DFT results

Q: What does a learned potential, harmonic, at constant volume, on a structure that the potential relaxed and DFT didn't give for orthorhombic Zn2SbN3 (space group Imm2) (element: Sb)?
A: The lattice specific heat C_v at 298 K (harmonic phonons, ML potential) is 111.6 J/(mol K).

Q: What does a learned potential, harmonic, at constant volume, on a structure that the potential relaxed and DFT didn't give for K2Cu9Se8 (space group C2/m) (element: K)?
A: The lattice specific heat C_v at 298 K (harmonic phonons, ML potential) is 454 J/(mol K).

Q: What does a learned potential, harmonic, at constant volume, on a structure that the potential relaxed and DFT didn't give for orthorhombic CaRe2O6 (calcium rhenium oxide) (space group Pmc21)?
A: The lattice specific heat C_v at 298 K (harmonic phonons, ML potential) is 168.3 J/(mol K).

Task: estimate the a learned potential, harmonic, at constant volume, on a structure that the potential relaxed and DFT didn't result for tetragonal ScTcRuSb (scandium technetium ruthenium antimonide) (space group P4/nmm) (element: Sb).
Answer: lattice specific heat C_v at 298 K (harmonic phonons, ML potential) 92.8 J/(mol K)

Task: estimate the a learned potential, harmonic, at constant volume, on a structure that the potential relaxed and DFT didn't result for tetragonal TaWH3 (tantalum tungsten hydride) (space group P4/nmm) (element: H).
Answer: lattice specific heat C_v at 298 K (harmonic phonons, ML potential) 54.0 J/(mol K)

Q: What does a learned potential, harmonic, at constant volume, on a structure that the potential relaxed and DFT didn't give for enargite-type Cu3SbS4 (element: Cu)?
A: The lattice specific heat C_v at 298 K (harmonic phonons, ML potential) is 181.6 J/(mol K).

Task: estimate the a learned potential, harmonic, at constant volume, on a structure that the potential relaxed and DFT didn't result for monoclinic Ca4Si9O19F6 (space group P2).
Answer: lattice specific heat C_v at 298 K (harmonic phonons, ML potential) 627 J/(mol K)

Q: What does a learned potential, harmonic, at constant volume, on a structure that the potential relaxed and DFT didn't give for monoclinic CsNb2O6H (space group Cc)?
A: The lattice specific heat C_v at 298 K (harmonic phonons, ML potential) is 182 J/(mol K).

Q: What does a learned potential, harmonic, at constant volume, on a structure that the potential relaxed and DFT didn't give for monoclinic BaBe2(PO4)2 (space group P21/c) (element: Ba)?
A: The lattice specific heat C_v at 298 K (harmonic phonons, ML potential) is 192 J/(mol K).

Q: What does a learned potential, harmonic, at constant volume, on a structure that the potential relaxed and DFT didn't give for orthorhombic SnTeF6 (space group Fdd2)?
A: The lattice specific heat C_v at 298 K (harmonic phonons, ML potential) is 172.0 J/(mol K).

Q: What does a learned potential, harmonic, at constant volume, on a structure that the potential relaxed and DFT didn't give for hexagonal Sc3BSe6 (space group P63/m) (element: B)?
A: The lattice specific heat C_v at 298 K (harmonic phonons, ML potential) is 224 J/(mol K).

Task: estimate the a learned potential, harmonic, at constant volume, on a structure that the potential relaxed and DFT didn't result for cubic Li3Al3B4O12 (space group I-43d) (element: Li).
Answer: lattice specific heat C_v at 298 K (harmonic phonons, ML potential) 326 J/(mol K)

Q: What does a learned potential, harmonic, at constant volume, on a structure that the potential relaxed and DFT didn't give for monoclinic KCuHg2S3 (potassium copper mercury sulfide) (space group Cc) (element: K)?
A: The lattice specific heat C_v at 298 K (harmonic phonons, ML potential) is 163.8 J/(mol K).

Task: estimate the a learned potential, harmonic, at constant volume, on a structure that the potential relaxed and DFT didn't result for hexagonal Zr3Ru3As2P (space group P-62m).
Answer: lattice specific heat C_v at 298 K (harmonic phonons, ML potential) 207.0 J/(mol K)

Q: What does PET-OMat, harmonic, at constant volume, on a structure that the potential relaxed and DFT didn't give for MnNi6Ge4Si2 (space group P6/mmm)?
A: The lattice specific heat C_v at 298 K (harmonic phonons, ML potential) is 300 J/(mol K).

Task: estimate the a learned potential, harmonic, at constant volume, on a structure that the potential relaxed and DFT didn't result for monoclinic RbIBr2 (space group C2/m).
Answer: lattice specific heat C_v at 298 K (harmonic phonons, ML potential) 98.0 J/(mol K)

Q: What does a learned potential, harmonic, at constant volume, on a structure that the potential relaxed and DFT didn't give for monoclinic Mg3B5H21 (space group Cc)?
A: The lattice specific heat C_v at 298 K (harmonic phonons, ML potential) is 287 J/(mol K).

Task: estimate the a learned potential, harmonic, at constant volume, on a structure that the potential relaxed and DFT didn't result for orthorhombic Nb-Pd-Au compound NbPdAu2 (space group Pmmn) (element: Au).
Answer: lattice specific heat C_v at 298 K (harmonic phonons, ML potential) 96.0 J/(mol K)

Task: estimate the a learned potential, harmonic, at constant volume, on a structure that the potential relaxed and DFT didn't result for hexagonal Cs3Li2GeAs3 (space group P-62m).
Answer: lattice specific heat C_v at 298 K (harmonic phonons, ML potential) 210.6 J/(mol K)

Task: estimate the a learned potential, harmonic, at constant volume, on a structure that the potential relaxed and DFT didn't result for tetragonal Lu-Y-Pd-Cu compound Lu7Y2Pd6Cu (space group P4mm) (element: Y).
Answer: lattice specific heat C_v at 298 K (harmonic phonons, ML potential) 392 J/(mol K)

Q: What does a learned potential, harmonic, at constant volume, on a structure that the potential relaxed and DFT didn't give for B33 HfPt (space group Cmcm)?
A: The lattice specific heat C_v at 298 K (harmonic phonons, ML potential) is 48.6 J/(mol K).

Q: What does a learned potential, harmonic, at constant volume, on a structure that the potential relaxed and DFT didn't give for PbS (space group Pnma)?
A: The lattice specific heat C_v at 298 K (harmonic phonons, ML potential) is 47.8 J/(mol K).
Measurements on PbS (Fm-3m) find a heat capacity of 49.5 J/(mol K) (298.15 K, evaluated compilation).

Q: What does a learned potential, harmonic, at constant volume, on a structure that the potential relaxed and DFT didn't give for orthorhombic Li3Al3Se4S2 (space group Pna21)?
A: The lattice specific heat C_v at 298 K (harmonic phonons, ML potential) is 258 J/(mol K).

Q: What does a learned potential, harmonic, at constant volume, on a structure that the potential relaxed and DFT didn't give for rhombohedral CaBi2Br2 (calcium bismuth bromide) (space group R-3m)?
A: The lattice specific heat C_v at 298 K (harmonic phonons, ML potential) is 121.5 J/(mol K).